{"compound": "Na2TaH6", "space_group": "P-62m", "method": "r²SCAN", "volume [Å³/atom]": 9}
{"compound": "BaAgBi", "space_group": "P63/mmc", "system": "holes", "method": "r²SCAN with spin–orbit coupling", "remark": "The undoped crystal's own electrons and holes change the coefficient by 10 μV/K or more up to 10¹⁹ per cm³ at 300 K, up to 10¹⁹ at 600 K and up to 10²⁰ at 900 K, and the second set's often at heavier doping and lower temperature too. Those values, of which some even have their sign reversed, hang on the overlap, and on giving electrons and holes the same relaxation time. r2SCAN can close a real gap", "highest power factor over relaxation time (300 K) [×10¹⁰ W/(m K² s)]": 2.3, "highest power factor over relaxation time (600 K) [×10¹⁰ W/(m K² s)]": 5.0, "highest power factor over relaxation time (900 K) [×10¹⁰ W/(m K² s)]": 9.4}
{"compound": "KNb3O8", "space_group": "Cmcm", "system": "(010) surface, ending in K over 2 O, from the bulk band edges", "method": "r²SCAN", "surface electron affinity [eV]": 2.9}
{"compound": "C7H7NO2S4", "space_group": "P2_1/c", "system": "at 2 GPa", "method": "rVV10", "volume [Å³/atom]": 11, "experiment": "C7H7NO2S4 (P21/c) at ambient pressure: volume 11.97 Å³/atom (100 K, diffraction)"}
{"compound": "Ti2WNb2C5 (titanium tungsten niobium carbide)", "space_group": "R3m", "system": "Va(Ti)^0 defect (site 2 of 2), relative to the pure elements, supercell of 40 atoms", "method": "GGA-PBEsol", "defect formation energy [eV]": 7.1}
{"compound": "Ba3Rh7P2 (barium rhodium phosphide)", "space_group": "R-3m", "method": "r²SCAN", "colour CIELAB (L*)": 76, "colour CIELAB (a*)": 0.00, "colour CIELAB (b*)": 2, "colour CIELAB (C*)": 2}
{"compound": "Sm2MoMn3Si4 (samarium molybdenum manganese silicide)", "space_group": "P-4m2", "system": "(103) slab", "method": "r²SCAN", "surface energy [J/m2]": 1.5}
{"compound": "Cmcm V2B3(010) on P4/ncc Sr3SiO5(101)", "method": "r²SCAN+rVV10", "remark": "this method failed a lab check: work of separation", "work of separation [J/m²]": 1.86}
{"compound": "LiInS2", "space_group": "Pna21", "method": "DD-RSH-CAM with spin-orbit coupling", "theoretical excess of the least direct gap over the band gap by DD-RSH-CAM [eV]": 0.00}
{"compound": "Na2SrMnV2O8", "space_group": "P21/c", "method": "HSE06", "theoretical band gap [eV]": 3.4}
{"compound": "ScZr3C2 (scandium zirconium carbide)", "space_group": "P2/m", "method": "r²SCAN", "volume [Å³/atom]": 17}
{"compound": "BaAu2O4(100)/hexagonal GaN(10-10)", "method": "r²SCAN+rVV10 with HSE06 band edges", "valence offset (film less substrate) [eV]": -0.197, "conduction offset (film less substrate) [eV]": -0.391}
{"compound": "C6H14Mn2N2O10P2", "space_group": "P2_1/c", "method": "r²SCAN with spin–orbit coupling", "magnetic anisotropy constant [MJ/m³]": 0.027, "magnetic anisotropy energy [meV per magnetic atom]": 0.027}
{"compound": "YMgPd5As2 (yttrium magnesium palladium arsenide)", "space_group": "P4/mmm", "method": "r²SCAN", "electrons per atom (filled shells, Y 4d)": 1.9, "band centre from the Fermi level (filled shells, Y 4d) [eV]": -3.28, "electrons per atom (filled shells, Pd 4d)": 9.4, "band centre from the Fermi level (filled shells, Pd 4d) [eV]": -3.28, "electrons per atom (filled shells, As 4s)": 1.5, "band centre from the Fermi level (filled shells, As 4s) [eV]": -12.53}
{"compound": "VCaOS2", "space_group": "C2/m", "method": "r²SCAN", "volume [Å³/atom]": 16}
{"compound": "Np-Al compound NpAl4", "space_group": "Imma", "method": "r²SCAN", "density [g/cm³]": 6.03, "experiment": "density 6.037 g/cm³ (X-ray density)"}
{"compound": "full-Heusler MnPd2Sb", "method": "r²SCAN", "wavelength (dip in reflectance) [nm]": 600, "reflectance (dip in reflectance) [%]": 43}
{"compound": "Zr-Ni-Al compound Zr2Ni6Al", "space_group": "P-3m1", "method": "r²SCAN", "electrons per atom (filled shells, Zr 4d)": 3.1, "band centre from the Fermi level (filled shells, Zr 4d) [eV]": -2.71, "electrons per atom (filled shells, Ni 3d)": 8.9, "band centre from the Fermi level (filled shells, Ni 3d) [eV]": -2.15, "electrons per atom (filled shells, Al 3p)": 2.5, "band centre from the Fermi level (filled shells, Al 3p) [eV]": -3.58}
{"compound": "CaLaPd2P2 (calcium lanthanum palladium phosphide)", "space_group": "P-3m1", "method": "r²SCAN", "plasma frequency [eV]": 3.82, "rms Fermi velocity [×10⁵ m/s]": 7.24, "resistivity times mean free path [×10⁻¹⁶ Ω m²]": 24.9, "lowest plasma frequency [eV]": 0.72, "highest plasma frequency [eV]": 4.65, "resistivity times mean free path along best axis [×10⁻¹⁶ Ω m²]": 16.8}
{"compound": "ordered ZnGe0.5Si0.5N2", "space_group": "I-4", "system": "O(N) defect, chemical potentials set by the host's decomposition products", "method": "r²SCAN with HSE06 band edges", "remark": "further charges may be stable", "formation energy with Fermi level at valence band top (charge +1) [eV]": -1.76, "formation energy with Fermi level at valence band top (charge -1) [eV]": 5.96}
{"compound": "Ba3InB3O9", "space_group": "R-3", "method": "r²SCAN", "rms displacement at 298 K (Ba, c) [Å]": 0.083, "rms displacement at 298 K (Ba, perpendicular to c) [Å]": 0.086, "rms displacement at 298 K (In, c) [Å]": 0.068, "rms displacement at 298 K (In, perpendicular to c) [Å]": 0.073, "rms displacement at 298 K (B, c) [Å]": 0.076, "rms displacement at 298 K (B, perpendicular to c) [Å]": 0.081}
{"compound": "GdCl3", "space_group": "Cmcm", "method": "r²SCAN+rVV10", "site moments (Gd) [μB]": 6.96}
{"compound": "CaYSc2S4", "space_group": "P2/m", "method": "r²SCAN", "volume [Å³/atom]": 20}
{"compound": "B-V2O5", "method": "r²SCAN", "electron density of states mass [m_e]": 3.6, "effective density of conduction states at 300 K [per cm³]": 1.7e+20, "distance to the next conduction band [eV]": 0.19, "hole mass [m_e]": 2.3, "hole density of states mass [m_e]": 3.4, "effective density of valence states at 300 K [per cm³]": 1.6e+20}